Calculated properties

1. Al31Si16BiTe16 (P2): HSEsol atomic volume 26.1 Å3/atom
2. La5Cu2Ga5 (C2/m): r²SCAN atomic volume 25.1 Å3/atom
3. SnFBr (C2/m), pressure: 4 GPa: LDA atomic volume 18.7 Å3/atom
4. Mg5Ag6Au (Immm): r²SCAN atomic volume 17.7 Å3/atom
5. ordered Mg0.25Hg0.5Zn0.25Se (Fmm2): PBEsol atomic volume 26.5 Å3/atom
6. YbB6 (ytterbium hexaboride) (Pm-3m): r²SCAN atomic volume 9.9 Å3/atom
7. Sr2AlAsO6 (Fm-3m): HSE06 atomic volume 10.7 Å3/atom
8. mitrofanovite Pt3Te4: PBEsol atomic volume 23.2 Å3/atom; vs experiment: volume = 23.21 Å³/atom (diffraction)
9. ordered In0.8Al0.2P0.8Sb0.2 (Imm2), (001) plane strained biaxially by +1.5%: PBEsol atomic volume 26.2 Å3/atom
10. Fr2Ag2TiSe4 (C222): r2SCAN+rVV10 atomic volume 30.9 Å3/atom
11. Mo3Pt2N (P4_132): r²SCAN atomic volume 13.4 Å3/atom
12. La2RhPtIn4 (Amm2): r²SCAN atomic volume 23.5 Å3/atom
13. ReMoB2 (Amm2): HSEsol atomic volume 9.9 Å3/atom
14. NaBa4CuO4(CO3)2 (I-42m): r²SCAN atomic volume 14.5 Å3/atom
15. SnGe5Se5Te (P2/m), pressure: 3 GPa: AM05 atomic volume 22.1 Å3/atom
16. CaAu2Zn9 (I4_1/amd): r²SCAN atomic volume 16.3 Å3/atom